DFT results

Task: estimate the r2SCAN result for ordered LaGa$_{0.5}$Al$_{0.5}$ in P4/mmm.
Answer: ω$_{p}$ 3.41 eV, √⟨v_F²⟩ 5.96 ×10⁵ m/s, interconnect figure of merit ρλ 29.4 ×10⁻¹⁶ Ω m², minimum plasma frequency 3.24 eV, highest plasma frequency ω$_{p}$ in any direction 3.49 eV and ρλ along the most favorable axis 28.8 ×10⁻¹⁶ Ω m²

Q: What does r2SCAN+U give for Y3Fe5O12 in Ia-3d?
A: The formation energy per atom is -2.58 eV atom⁻¹.
As measured, it has a formation enthalpy of -4980 kJ/mol, or -2.58 eV/atom (cubic garnet, powder, 298 K, oxide melt drop solution calorimetry).